r²SCAN+U+rVV10 predicts that CaFeF5 (No. 15) has a formation energy per atom of -3.31 eV/atom. DFT-LDA predicts that wurtzite beryllia (No. 186) (pressurized to 6 GPa) has an atomic volume of 6.5 Å3/atom. When BeO (P63mc) at ambient pressure is measured, the volume is 6.90 Å³/atom (diffraction). PBE+D3(BJ) predicts that a sheet of W2S3Se (Cm) (3 layers) has a cleavage energy E_cl of 0.61 J/m2. MS2 gives AlLuO3 (No. 156) a directional harmonic mean hole mass ⟨1/m_h*⟩⁻¹ of 1.259 m_0. HSE06 hybrid DFT gives Al2AsSb (No. 115) (+0.75% (001) biaxial strain) a calculated energy band gap of 1.32 eV. r²SCAN+rVV10 predicts that Tl2Cu2HfSe4 (No. 12) has a magnetic moment of 0.00 μB/atom. HSE06 hybrid DFT predicts that BeSn(BO3)F (No. 143) has a calculated energy band gap of 4.56 eV. r2SCAN meta-GGA gives Ca2Pd2H (No. 123) a density of 5.52 g/cm³, an energy relative to competing phases of 44 meV/atom, a cohesive energy E_c of 3.58 eV/atom and an electronic density of states at the Fermi level N(E_F) of 0.28 per eV per atom. PET-OMAD-S+D3(BJ) (machine-learned potential) predicts that a two-dimensional (2D) nanosheet of bismuth(III) telluride (Bi2Te3) (No. 166) (1-layer) has a cleavage energy E_cl of 0.71 J/m2. HSE06@PBE predicts that rocksalt cesium chloride has a calculated minimum direct band gap of 6.369 eV. Experiment gives CsCl (CsCl type, Pm-3m) a band gap of 8.3 eV (mostly low-temperature values). r²SCAN+rVV10 gives Ho(OH)3 (R3) (remark: 4f levels left out) a calculated energy band gap of 4.42 eV. r²SCAN+U predicts that KAgNi2F6 (No. 225) has a magnetic moment of 0.00 μB/atom. HSE06 hybrid DFT gives Cs2VSbO6 (No. 11) a calculated energy band gap of 4.40 eV. r²SCAN+rVV10 gives CuBr (P-3m1) an atomic volume of 21.7 Å3/atom. In experiments on CuBr (F-43m), the volume is 23.03 Å³/atom (diffraction). SevenNet-l3i5+D3(BJ) (machine-learned potential) predicts that ScAlN2 (No. 156) (under uniaxial strain of +1.5% in the [0001] direction) has a strain-induced change in total energy of 1.085 meV/atom and a uniaxial stress (tension positive) of 1.970 GPa. r²SCAN with independent particles and HSE06's gap, at 589 nm gives KLuO2 (No. 166) (gap: HSE06, wavelength: 589, thickness: 500) a refractive index n at 589 nm (below the direct band gap) of 1.86 and a birefringence Δn at 589 nm for a photon energy below the direct gap of 0.069.